First-principles data

CWZr in P3m1, No. 156 by PET-OMat-S (machine-learned potential) -> elastic stiffness c44 71.78 GPa, Poisson's ratio (Hill) 0.307, polycrystalline longitudinal sound velocity 5.415 km/s, shear sound speed (polycrystalline) 2.859 km/s, θD from elastic constants 390.6 K
HfNi₂Si₂ in I4/mmm, No. 139 by PET-OMAD-S (machine-learned potential) -> elastic stiffness c44 90.69 GPa, Poisson's ratio (Hill) 0.327, polycrystalline longitudinal sound velocity 5.504 km/s, shear sound speed (polycrystalline) 2.791 km/s, θD from elastic constants 393.6 K
rock-salt yttrium monosulfide in Fm3̄m, No. 225 by PBEsol -> elastic stiffness c44 23.79 GPa, isotropically averaged Drude plasma energy 6.950 eV, product of resistivity and electron mean free path, averaged over directions 9.756 10⁻¹⁶ Ω m², Poisson's ratio (Hill) 0.302, polycrystalline longitudinal sound velocity 5.819 km/s, shear sound speed (polycrystalline) 3.099 km/s; vs lab value: C44 = 30 GPa, Poisson's ratio = 0.284 (single crystal, isotropic average of ultrasonic single-crystal elastic constants), longitudinal speed of sound = 5.79 km/s (from the elastic constants, on a single crystal), transverse speed of sound = 3.181 km/s (single crystal, isotropic average of ultrasonic single-crystal elastic constants)
hcp hafnium in P6₃/mmc, No. 194 by PET-OMAD-S (machine-learned potential) -> elastic stiffness c44 41.09 GPa, Poisson's ratio (Hill) 0.294, polycrystalline longitudinal sound velocity 3.372 km/s, shear sound speed (polycrystalline) 1.821 km/s, θD from elastic constants 216.8 K; vs lab value: C44 = 55.7 GPa, Poisson's ratio = 0.289 (hcp), longitudinal speed of sound = 3840 m/s (polycrystal), transverse speed of sound = 2000 m/s (hcp), Debye temperature = 252 K (compiled low-temperature limit)
B1 lanthanum monotelluride by PBEsol -> elastic stiffness c44 8.07 GPa, isotropically averaged Drude plasma energy 4.975 eV, product of resistivity and electron mean free path, averaged over directions 13.69 10⁻¹⁶ Ω m², Poisson's ratio (Hill) 0.332
rock-salt barium oxide by PBEsol -> elastic stiffness c44 34.16 GPa, Poisson's ratio (Hill) 0.292, polycrystalline longitudinal sound velocity 4.563 km/s, shear sound speed (polycrystalline) 2.472 km/s, θD from elastic constants 299.2 K; vs lab value: C44 = 34.4 GPa (cubic, single crystal, 298 K), Poisson's ratio = 0.282 (rock salt, 280 K, adiabatic, Hill average of single-crystal constants, ultrasonic pulse), longitudinal speed of sound = 4.523 km/s (rock salt, 298 K, adiabatic, Hill average of single-crystal constants, ultrasonic pulse), transverse speed of sound = 2.473 km/s (rock salt, 280 K, adiabatic, Hill average of single-crystal constants, ultrasonic pulse), Debye temperature = 296.4 K (rock salt, 280 K, from elastic constants, Hill average of single-crystal constants)
TiTaCu2 in Fm-3m by PBEsol -> elastic stiffness c44 59.42 GPa, isotropically averaged Drude plasma energy 3.652 eV, product of resistivity and electron mean free path, averaged over directions 10.55 10⁻¹⁶ Ω m², Poisson's ratio (Hill) 0.423
PSr in P6̄2m, No. 189 by PET-OMAD-S (machine-learned potential) -> elastic stiffness c44 34.28 GPa, Poisson's ratio (Hill) 0.251, polycrystalline longitudinal sound velocity 4.796 km/s, shear sound speed (polycrystalline) 2.765 km/s, θD from elastic constants 303.0 K